Computed values

1. Zr₃GeCN in No. 164: r2SCAN meta-GGA electric field gradient (EFG) Vzz at nitrogen nuclei -0.36 ×10²¹ V/m², nitrogen electric field gradient (EFG) asymmetry parameter 0.00, N quadrupolar coupling constant CQ (absolute value) 0.177 MHz, position of the highest-frequency peak in the nitrogen NQR spectrum 0.133 MHz
2. ε-Ag3Sn in Pmmn: PET-OMAD-S (machine-learned potential) atomic volume 18 Å^3/atom; vs experiment: volume = 18.49 Å³/atom (diffraction)
3. Ca₂Ni₄RhSb₃ in No. 115: r2SCAN meta-GGA Ni 3d electron count per atom (filled states) 9.0, EF-referenced center of mass of the occupied Ni 3d partial DOS -1.91 eV, Rh 4d electron count per atom (filled states) 8.5, EF-referenced center of mass of the occupied Rh 4d partial DOS -2.29 eV, Sb 5s electron count per atom (filled states) 1.7, EF-referenced center of mass of the occupied Sb 5s partial DOS -10.25 eV
4. CaY₂SnC in No. 123: r2SCAN meta-GGA imaginary part of the interband dielectric function at 0.5 eV 12, imaginary part of the interband dielectric function at 0.75 eV 11, imaginary part of the interband dielectric function at 1 eV 13, imaginary part of the interband dielectric function at 1.25 eV 14, imaginary part of the interband dielectric function at 1.5 eV 14, imaginary part of the interband dielectric function at 2 eV 13
5. CoNi in No. 187: GGA-PBEsol computed VBM–CBM gap 0.0 eV
6. La₂AgAl₄Si₃ in No. 115: r2SCAN meta-GGA width of the energy range where the principal components of Re ε differ in sign 0.00 eV, interband ε2 averaged over 800–2500 nm 53
7. Sc₃Au₄Al₂ in No. 12: r2SCAN meta-GGA Re εr at 633 nm wavelength -2.9, imaginary part of the dielectric function at 633 nm 16
8. InGeTe₂ in No. 166, +3% biaxial strain in the (0001) plane: r2SCAN meta-GGA lowest optical phonon frequency at Γ (imaginary shown as negative) -35.75 1/cm
9. orthorhombic Cu₃Sn(001)/tetragonal CoSn₂(110): r2SCAN+rVV10 work of interfacial separation 2.09 J m⁻², smallest cross-interface atomic separation 2.66 Å, ΔΦ (Cu₃Sn relative to CoSn₂) 0.128 eV
10. CdTe (cadmium telluride) in No. 160, temperature: 300: r2SCAN meta-GGA largest eigenvalue of κ_lat (r2SCAN, phonon BTE, T = 300 K) 4.49 W/(m·K), r2SCAN-BTE orientationally averaged lattice thermal conductivity at 300 K in the isotopically pure limit 4.32 W/(m·K), four-phonon (4ph) share of scattering among the phonons responsible for heat transport at 300 K from the Peierls–Boltzmann equation in r2SCAN 29.8 %, Λ50 at 300 K (phonon BTE, r2SCAN) 133.6 nm, r2SCAN-BTE κl ∥ a at 300 K 4.17 W/(m·K), κph(300 K) parallel to b from the Peierls–Boltzmann equation at the r²SCAN level 4.17 W/(m·K); vs experiment: CdTe (F-43m): thermal conductivity = 5.222 W/(m K) (295 K, photopyroelectric diffusivity and effusivity)
11. Gd₅AgS₈ in No. 82: r2SCAN meta-GGA Js 0.27 T
12. Li2Ba2Pb7(P4O13)2(P2O7)2 in P-1: r2SCAN meta-GGA E(VB) − E(VB−1) 0.00 eV
13. AgGaGeO₄ in No. 82: r2SCAN meta-GGA Ge–O nearest-neighbor distance 1.75 Å, Ga–O nearest-neighbor distance 1.84 Å, Ag–O nearest-neighbor distance 2.39 Å
14. orthorhombic LaInO₃(001)/rhombohedral CuAlO₂(011̄2) heterojunction: r2SCAN+rVV10 with HSE06 band edges Ev(LaInO₃) - Ev(CuAlO₂) -1.70 eV, Ec(LaInO₃) - Ec(CuAlO₂) -0.85 eV
15. Ag2HgSnSe4 in Pmn21: r2SCAN+rVV10 solar absorptance of an opaque sample 72 %, T_vis of a 10 nm film 58 %, width of the energy range where the principal components of Re ε differ in sign 0.00 eV, interband ε2 averaged over 800–2500 nm 2.9
16. Cu₂HgSiS₂TeSe in No. 1: optB88-vdW CBM effective mass 0.10 m_e
17. Au2SbCuIn2 in P-4m2: SevenNet-l3i5 (machine-learned potential) c44 1.91 GPa, ν_VRH 0.477
18. Ti2CO in P4/mmm: r2SCAN meta-GGA average DOS within approximately ±0.4 eV of the Fermi level 0.452 states/eV per atom
19. SrGaF5 in C2/c: r2SCAN meta-GGA shear modulus 26.4 GPa, Young's modulus (Y) 70.4 GPa, ν 0.33, D_calc 3.86 g cm⁻³, B 70.1 GPa, universal anisotropy 7.4
20. Li₃AgCl₄ in No. 31: r2SCAN meta-GGA energy above the ground-state hull 12 meV atom⁻¹, cohesive energy per atom 3.30 eV/atom, D_calc 2.57 g cm⁻³
21. La₃Ga₄ in No. 71: GGA-PBEsol computed VBM–CBM gap 0.0 eV
22. K₄Ru(NO₂)₆ (potassium hexanitroruthenate(II)) in No. 148: r2SCAN meta-GGA K0 20 GPa
23. CaLa₂PtO₆ in No. 14, n-type conduction: HSE06 + spin-orbit coupling thermopower S with 1e+18 carriers/cm³ at 300 K -690 uV/K, thermopower S with 1e+19 carriers/cm³ at 300 K -492 uV/K, thermopower S with 1e+20 carriers/cm³ at 300 K -298 uV/K, thermopower S with 1e+21 carriers/cm³ at 300 K -128 uV/K
24. Cu2ZrSn in P63/mmc, neutral Sn vacancy, Sn-rich: r2SCAN meta-GGA formation energy before relaxation 2.61 eV
25. AlB2-type scandium diboride: revPBE+D3 c33 399 GPa, c44 209 GPa, c66 245 GPa
26. CaCuAl in No. 129, on the lattice of CaPtAl: WC average DOS within approximately ±0.2 eV of the Fermi level 0.526 states/eV per atom
27. C16H12O in P-1: r2SCAN+rVV10 K0 11 GPa
28. massicot (lead monoxide), Pb-site Bi, in the growth that favours it most: r2SCAN+rVV10 with HSE06 band edges (remark: further charges may be stable) E_f(q = +1, EF = E_VBM) -1.91 eV, E_f(q = -1, EF = E_VBM) 4.08 eV, E_f(q = -2, EF = E_VBM) 7.12 eV, E_f(q = -3, EF = E_VBM) 10.01 eV
29. BaLaAuTeSe₂ in No. 63: r2SCAN+rVV10 Au–Se nearest-neighbor distance 2.64 Å, Au–Te nearest-neighbor distance 2.79 Å, La–Se nearest-neighbor distance 3.04 Å, Ba–Se nearest-neighbor distance 3.34 Å
30. Mn₃Rh₂Te₈ in No. 12: r2SCAN+rVV10 magnetic moment 0.9 μ_B/atom
31. Fe₂O₃ (iron(III) oxide) in No. 33: r2SCAN+U atomic volume 11 Å^3/atom; vs experiment: volume = 10.56 Å³/atom (diffraction)
32. SnSi₂₃ in No. 223: r2SCAN meta-GGA ΔEf 0.1 eV/atom